SO$_2$ (space group P2$_1$2$_1$2$_1$), pressurized to 2 GPa | vdW-DF-C09 | lowest Γ-point phonon frequency excluding acoustic modes (imaginary reported as negative): 81.15 cm⁻¹
yttrium palladium zinc oxide (Y$_2$PdZnO$_6$) (space group R$\bar{3}$) | HSE | lattice constant a: 5.559 angstrom | lattice constant c: 13.18 angstrom | density: 6.293 g cm⁻³ | average nearest-neighbour interatomic distance: 2.036 angstrom
perovskite CaSnO$_3$, point defect Al$_\text{Sn}$ | r²SCAN with HSE06 band edges | (0/-1) level relative to the valence band maximum: 1.32 eV | (0/-1) level's depth below the conduction band minimum: 2.86 eV
Au(110)/KLaTe$_2$(0001) junction, lattice match 3 | r²SCAN+rVV10 | shortest nearest-neighbor distance across the interface: 3.03 angstrom | interfacial dipole: 2.40 eV
Ti$_4$FeCo intermetallic (space group Cmmm) | r²SCAN | elastic tensor component C$_{44}$: 73.1 GPa | elastic tensor component C$_{55}$: 96.4 GPa | elastic tensor component C$_{66}$: 72.3 GPa
Heusler NbCo$_2$Al, shear strain of +4.5% between the [001] and [110] directions | r²SCAN | lowest Γ-point phonon frequency excluding acoustic modes (imaginary reported as negative): 209.3 cm⁻¹
hafnium zirconium phosphide (HfZrP) (space group Pnma) | r²SCAN | imaginary part of the interband dielectric function at 0.5 eV: 45 | imaginary part of the interband dielectric function at 0.75 eV: 32 | imaginary part of the interband dielectric function at 1 eV: 30 | imaginary part of the interband dielectric function at 1.25 eV: 29 | imaginary part of the interband dielectric function at 1.5 eV: 25 | imaginary part of the interband dielectric function at 2 eV: 20
NaCl-type CdS, (110)-plane biaxial strain: +0.5% | MACE-MPA-0 (machine-learned potential) | energy relative to the unstrained structure: 0.375 meV/atom | average in-plane stress (tensile positive): 0.575 GPa
ordered SrGe$_{1.5}$Si$_{0.5}$ (space group Fmmm) | r²SCAN | Ge 4s orbital occupancy per atom: 1.5 | occupied Ge 4s band centre relative to E$_F$: -8.47 eV | Ge 4p orbital occupancy per atom: 3.2 | occupied Ge 4p band centre relative to E$_F$: -2.92 eV | Si 3p orbital occupancy per atom: 3.1 | occupied Si 3p band centre relative to E$_F$: -3.46 eV
ordered VOI$_{0.5}$Br$_{1.5}$ (space group P1) | HISS | calculated electronic band gap: 1.82 eV
silver copper rhodium oxide (Ag$_3$CuRh$_2$O$_6$) (space group C2/m) | r²SCAN+U | plasma frequency ω$_p$: 1.09 eV | rms electron group velocity at E$_F$: 1.78 ×10⁵ m/s | electrical resistivity times electron MFP: 77.1 ×10⁻¹⁶ Ω m² | minimum unscreened plasma frequency: 0.86 eV | maximum plasma energy ħω_p: 1.20 eV | resistivity × MFP along the best axis: 63.4 ×10⁻¹⁶ Ω m²
nickel silicide (NiSi$_2$) (space group Fm$\bar{3}$m), +2% uniaxial strain parallel to [110] | HSE | mean atomic volume: 13.0 Å3/atom [experimental value: unstrained NiSi2 (Fm-3m): volume = 13.17 Å³/atom (diffraction)]
Ba2In2O5 (space group Ima2) | r²SCAN | conduction-band Fröhlich electron–phonon coupling constant: 1.50 | E$_b$ (electron polaron): 78 meV | electron effective mass including polaronic renormalisation: 0.37 m_e | average longitudinal optical (LO) phonon energy: 51 meV
V$_4$GaC$_2$As (space group P$\bar{6}$m2) | r²SCAN | ρ(300 K): 33.3 micro-ohm cm
ZrPt$_4$Pd intermetallic (space group Cmcm), (010) surface plane, 17.8-Å-thick slab | r²SCAN+SOC | average DOS within approximately ±0.2 eV of the Fermi level: 0.697 states/eV per atom
lead gadolinium silver telluride (PbGdAgTe$_3$) (space group P2$_1$/m) | r²SCAN+rVV10 | Gd 4f orbital occupancy per atom: 7.1 | gadolinium 4f band centre (filled states only, valence band top at zero): -5.23 eV | Te 5s orbital occupancy per atom: 1.8 | tellurium 5s band centre (filled states only, valence band top at zero): -10.70 eV | Te 5p orbital occupancy per atom: 4.5 | tellurium 5p band centre (filled states only, valence band top at zero): -2.05 eV